{"compound": "zirconium dodecaboride (ZrB₁₂)", "space_group": "#225", "method": "r²SCAN", "max. phonon frequency [1/cm]": 1104, "average phonon wavenumber [1/cm]": 639, "first-moment Debye temperature [K]": 1225, "maximum phonon gap [1/cm]": 54, "zero-point vibrational energy [meV atom⁻¹]": 118.8, "specific heat cv at 298 K [kJ/(kg K)]": 0.740, "measured": "Debye temperature 970 K (cubic dodecaboride (UB12 type), single crystal, 0 K, calorimetric, relaxation calorimetry)"}
{"compound": "MnCuAsS₄", "space_group": "#74", "method": "r²SCAN", "max. phonon frequency [1/cm]": 361, "average phonon wavenumber [1/cm]": 198, "first-moment Debye temperature [K]": 379, "maximum phonon gap [1/cm]": 0, "zero-point vibrational energy [meV atom⁻¹]": 36.8, "specific heat cv at 298 K [kJ/(kg K)]": 0.498}
{"compound": "BaSn₂O₄H₂", "space_group": "#11", "method": "r2SCAN+rVV10", "max. phonon frequency [1/cm]": 3668, "maximum longitudinal phonon frequency at the Gamma point [1/cm]": 3668, "average phonon wavenumber [1/cm]": 569, "first-moment Debye temperature [K]": 1092, "maximum phonon gap [1/cm]": 2245, "zero-point vibrational energy [meV atom⁻¹]": 105.9}
{"compound": "SnCu₂O₃", "space_group": "#44", "method": "r²SCAN", "remark": "has imaginary modes; may be too low, without LO-TO splitting", "max. phonon frequency [1/cm]": 612}